{"formula": "RhAuS2", "sg": "C2/c, no. 15", "case": "T = 300 K", "xc": "r²SCAN", "lattice thermal conductivity [W m-1 K-1]": 12, "isotopically pure κ_ph [W m-1 K-1]": 12, "polycrystalline lattice thermal conductivity (100 nm grain size) [W m-1 K-1]": 7.1, "lattice thermal diffusivity (D_lat) [mm²/s]": 6.2, "volumetric heat capacity at constant volume [MJ/(m³ K)]": 1.99, "heat-capacity-weighted relative anharmonic linewidth (% of phonon frequency)": 1.6}
{"formula": "3R-tungsten disulfide", "case": "T = 600 K", "xc": "r2SCAN+rVV10", "lattice contribution to the thermal conductivity parallel to a [W m-1 K-1]": 91, "b-direction phonon thermal conductivity k_ph [W m-1 K-1]": 91, "lattice thermal conductivity along the c axis [W m-1 K-1]": 1.5}
{"formula": "rhombohedral gadolinium chromium borate", "case": "T = 600 K", "xc": "r2SCAN+U", "lattice contribution to the thermal conductivity parallel to a [W m-1 K-1]": 4.0, "b-direction phonon thermal conductivity k_ph [W m-1 K-1]": 4.0, "lattice thermal conductivity along the c axis [W m-1 K-1]": 4.2}
{"formula": "8H-zinc sulfide", "case": "T = 600 K", "xc": "r²SCAN", "lattice thermal conductivity [W m-1 K-1]": 12, "isotopically pure κ_ph [W m-1 K-1]": 12, "polycrystalline lattice thermal conductivity (100 nm grain size) [W m-1 K-1]": 5.6, "lattice thermal diffusivity (D_lat) [mm²/s]": 5.8, "volumetric heat capacity at constant volume [MJ/(m³ K)]": 2.06, "heat-capacity-weighted relative anharmonic linewidth (% of phonon frequency)": 4.1}
{"formula": "rhombohedral Bi2Te3", "sg": "R-3m", "case": "at 300 K", "xc": "r2SCAN+rVV10", "lattice thermal conductivity [W m-1 K-1]": 1.7, "isotopically pure κ_ph [W m-1 K-1]": 1.7, "polycrystalline lattice thermal conductivity (100 nm grain size) [W m-1 K-1]": 1.2, "lattice thermal diffusivity (D_lat) [mm²/s]": 1.5, "volumetric heat capacity at constant volume [MJ/(m³ K)]": 1.16, "heat-capacity-weighted relative anharmonic linewidth (% of phonon frequency)": 2.1, "expt.": "thermal conductivity = 1.5 W/(m K) (298 K, approximate)"}
{"formula": "SnPbS3", "sg": "Pnma, no. 62", "case": "T = 600 K", "xc": "r2SCAN+rVV10", "lattice contribution to the thermal conductivity parallel to a [W m-1 K-1]": 0.56, "b-direction phonon thermal conductivity k_ph [W m-1 K-1]": 1.6, "lattice thermal conductivity along the c axis [W m-1 K-1]": 0.58}
{"formula": "IrBa2O4", "sg": "I4_1/acd, no. 142", "case": "T = 300 K", "xc": "r²SCAN", "remark": "metallic, and in good metals electrons carry most of the heat; the lattice part leaves out scattering by electrons, so may be too high", "lattice contribution to the thermal conductivity parallel to a [W m-1 K-1]": 3.2, "b-direction phonon thermal conductivity k_ph [W m-1 K-1]": 3.2, "lattice thermal conductivity along the c axis [W m-1 K-1]": 1.8}
{"formula": "LuCsSe2", "sg": "R-3m, no. 166", "case": "T = 600 K", "xc": "r2SCAN+rVV10", "lattice thermal conductivity [W m-1 K-1]": 1.4, "isotopically pure κ_ph [W m-1 K-1]": 1.4, "polycrystalline lattice thermal conductivity (100 nm grain size) [W m-1 K-1]": 1.1, "lattice thermal diffusivity (D_lat) [mm²/s]": 1.0, "volumetric heat capacity at constant volume [MJ/(m³ K)]": 1.34, "heat-capacity-weighted relative anharmonic linewidth (% of phonon frequency)": 3.2}
{"formula": "FeScAs2O8", "sg": "I-4m2, no. 119", "case": "T = 300 K", "xc": "r2SCAN+U", "lattice contribution to the thermal conductivity parallel to a [W m-1 K-1]": 3.3, "b-direction phonon thermal conductivity k_ph [W m-1 K-1]": 3.3, "lattice thermal conductivity along the c axis [W m-1 K-1]": 3.4}
{"formula": "RhSr8Si2O14", "sg": "C2, no. 5", "case": "T = 300 K", "xc": "r²SCAN", "lattice contribution to the thermal conductivity parallel to a [W m-1 K-1]": 1.1, "b-direction phonon thermal conductivity k_ph [W m-1 K-1]": 1.0, "lattice thermal conductivity along the c axis [W m-1 K-1]": 0.87}
{"formula": "MgSrGe2O6", "sg": "C2/c, no. 15", "case": "T = 600 K", "xc": "r²SCAN", "lattice thermal conductivity [W m-1 K-1]": 2.8, "isotopically pure κ_ph [W m-1 K-1]": 2.8, "polycrystalline lattice thermal conductivity (100 nm grain size) [W m-1 K-1]": 2.3, "lattice thermal diffusivity (D_lat) [mm²/s]": 0.94, "volumetric heat capacity at constant volume [MJ/(m³ K)]": 3.02, "heat-capacity-weighted relative anharmonic linewidth (% of phonon frequency)": 3.7}
{"formula": "K2Hf3OF12", "sg": "R-3m", "case": "at 300 K", "xc": "r²SCAN", "lattice thermal conductivity [W m-1 K-1]": 1.6, "isotopically pure κ_ph [W m-1 K-1]": 1.6, "polycrystalline lattice thermal conductivity (100 nm grain size) [W m-1 K-1]": 1.4, "lattice thermal diffusivity (D_lat) [mm²/s]": 0.61, "volumetric heat capacity at constant volume [MJ/(m³ K)]": 2.58, "heat-capacity-weighted relative anharmonic linewidth (% of phonon frequency)": 3.4}
{"formula": "Gd2Hf2O7", "sg": "C2/m", "case": "at 300 K", "xc": "r²SCAN", "lattice contribution to the thermal conductivity parallel to a [W m-1 K-1]": 6.3, "b-direction phonon thermal conductivity k_ph [W m-1 K-1]": 5.1, "lattice thermal conductivity along the c axis [W m-1 K-1]": 5.7, "expt.": "Gd2Hf2O7 (Fd-3m): thermal conductivity = 1.8 W/(m K) (polycrystal, 295 K)"}
{"formula": "ScSrSi4N7", "sg": "P6_3mc, no. 186", "case": "T = 300 K", "xc": "r²SCAN", "lattice contribution to the thermal conductivity parallel to a [W m-1 K-1]": 11, "b-direction phonon thermal conductivity k_ph [W m-1 K-1]": 11, "lattice thermal conductivity along the c axis [W m-1 K-1]": 13}
{"formula": "Pt3FeO8", "sg": "P6_3mc, no. 186", "case": "T = 600 K", "xc": "r²SCAN", "lattice thermal conductivity [W m-1 K-1]": 8.5, "isotopically pure κ_ph [W m-1 K-1]": 8.6, "polycrystalline lattice thermal conductivity (100 nm grain size) [W m-1 K-1]": 5.2, "lattice thermal diffusivity (D_lat) [mm²/s]": 2.6, "volumetric heat capacity at constant volume [MJ/(m³ K)]": 3.25, "heat-capacity-weighted relative anharmonic linewidth (% of phonon frequency)": 2.2}
{"formula": "Be2RbPH2", "sg": "Cmcm, no. 63", "case": "T = 600 K", "xc": "r²SCAN", "lattice contribution to the thermal conductivity parallel to a [W m-1 K-1]": 0.97, "b-direction phonon thermal conductivity k_ph [W m-1 K-1]": 0.93, "lattice thermal conductivity along the c axis [W m-1 K-1]": 5.9}